Calculated properties

We ran revPBE+D3(BJ) on NaAlSi (space group No. 129) and found that its N(E) within ~0.2 eV of E_F is 0.119 states/eV per atom.
We ran PBEsol on Hf₂CP (space group No. 164) and found that its room-temperature resistivity is 84.0 μΩ-cm.
When FeAlO₂ (space group No. 166) (u: 4.4, double counting: following, kelvin: 600) is calculated with PBEsol+DMFT at 600 K with U = 4.4 eV, paramagnetic, the paramagnetic DMFT band gap is 0.0 eV, the largest dynamically screened local magnetic moment along a single axis in the paramagnetic phase (DMFT) is 3.0 Bohr magnetons and the largest unscreened (instantaneous) local moment along one axis within DMFT is 3.10 Bohr magnetons.
When Sc₄(SO₃)(SO₄)₅ (space group No. 1) is calculated with G0W0 from r2SCAN, the theoretical E_g,dir − E_g (G0W0, no excitonic effects) is 0.02 eV.
When La₂GeI₂ (space group No. 166) is calculated with r2SCAN+rVV10, the ρ is 5.35 g/cc, the E_compound − E_competing phases is -16 meV per atom and the cohesive energy (E_coh) is 4.58 eV per atom.
When cadmium(II) selenide (CdSe) (space group No. 225) is calculated with r2SCAN, the volume per atom is 23.1 Å3/atom. Experiment gives CdSe (P63mc) a volume of 28.05 Å³/atom (diffraction).
When a 2D form of ZrSSe (2L, parallel, top-layer S over bottom-layer Zr) is calculated with PBE+D3(BJ), the binding energy per unit area between the two layers is 0.359 J/m2.
We ran PBE on tetragonal chromium monoboride and found that its shear elastic modulus is 230 GPa and its Young's modulus (Y) is 551 GPa.
We ran revTPSS on Ta₄MoWCo₂ (space group No. 123) ((1,1) superlattice) and found that its net magnetic moment μ is 0.26 Bohr magnetons per atom.
We ran PBEsol on NbMoCN (space group No. 156) and found that its ρ_0λ averaged over transport directions is 29.59 10⁻¹⁶ Ω m², its product of resistivity and electron mean free path in the ab plane is 26.72 10⁻¹⁶ Ω m², its product of resistivity and electron mean free path along the c direction is 37.70 10⁻¹⁶ Ω m², its Poisson's ratio (Voigt–Reuss–Hill average) is 0.230, its longitudinal wave velocity of the polycrystalline aggregate is 8.758 km/s and its polycrystalline transverse sound velocity is 5.189 km/s.
When AgMo₃ (space group No. 123) is calculated with PBE, the bulk modulus B_0 is 179 GPa.
When coloradoite (mercury(II) telluride) is calculated with r2SCANh (remark: doubtful: the k-mesh, or the interpolation on it, may be too coarse), the theoretical band-gap energy is 0.30 eV. Measurements on HgTe (F-43m) find a band gap of 0.0 eV (300 K).
We ran PBE0@PBE on KTlO2 (space group R-3m) and found that its theoretical smallest valence-to-conduction band gap at the same k-point is 2.881 eV.
We ran SCAN on dipotassium tetrabromopalladate (K₂PdBr₄) (space group No. 123) (uniaxial [001] strain of +2%) (remark: doubtful) and found that its directionally averaged hole effective mass (harmonic mean) is 3.498 m₀.
When ferrous perrhenate (FeRe₂O₈) (space group No. 2) is calculated with r2SCAN+U, the theoretical smallest valence-to-conduction band separation at the same k-point is 2.06 eV.
When sodium metagermanate (Na₂GeO₃) (space group No. 36) (gap: G0W0) is calculated with the Bethe-Salpeter equation (on r2SCAN's bands), the E_b^BSE (lowest singlet exciton) is 1.130 eV, the first bright exciton energy above S_1 is 0.000 meV, the energy spacing from the lowest singlet exciton (S_1) to the first nondark one is 0.000 meV, the total oscillator strength f_tot of the first bright exciton is 0.33 per nm³, the oscillator strength f of the lowest-energy bright exciton, maximized over light polarization is 1.0 per nm³ and the singlet–triplet exchange splitting of the lowest exciton is 324.8 meV.
When Ba₂CuTeO₆ (space group No. 12) is calculated with r2SCAN+rVV10, the formation energy per atom is -2.08 eV per atom.
We ran PET-MAD-S 1.6 (machine-learned potential) on Nb₄Si₂CN (space group No. 164) and found that its lowest zone-center optical phonon frequency (negative if imaginary) is 115.5 cm⁻¹.
When half-Heusler MgCuSn is calculated with LDA, the lowest zone-center optical phonon frequency (negative if imaginary) is 170.2 cm⁻¹.
When H3CO–Si(O)(O)–Si–PH2 dimers at −1.5% strain is calculated with PBE, the destabilization energy from strain and crowding is 0.74 eV per dimer and the ionization potential (IP) is 4.12 eV.
We ran r2SCAN on AgCrTe₂ (space group No. 160) and found that its ρ is 6.54 g/cc, its E_compound − E_competing phases is 31 meV per atom and its cohesive energy (E_coh) is 3.03 eV per atom.
We ran PBEsol on anatase TiO2 (space group I41/amd) (at 3 GPa) and found that its a is 3.765 Å, its c is 9.451 Å, its ρ is 3.960 g/cc, its average nearest-neighbor distance ⟨d_NN⟩ is 1.922 Å, its smallest first-neighbour distance of oxygen is 1.922 Å and its longest O bond length in the first coordination shell is 1.975 Å. Experiment gives TiO2 (anatase, I41/amd) at ambient pressure a = 3.784, c = 9.515 Å and a density of 3.9 g/cm³ (theoretical density).
We ran PBE on BaCuB₂O₅ (space group No. 5) and found that its maximum local moment m_max is 0.60 Bohr magnetons, its spontaneous magnetization is 0.00 T and its FM stabilisation energy against the most favourable competing order is -1 meV per magnetic atom.
When cubic tripotassium bismuthide (space group No. 225) (uniaxial [110] strain of +1%) is calculated with SevenNet-l3i5+D3(BJ) (machine-learned potential), the volume per atom is 39.0 Å3/atom. In the lab, unstrained K3Bi (P63/mmc) shows a volume of 45.17 Å³/atom (diffraction).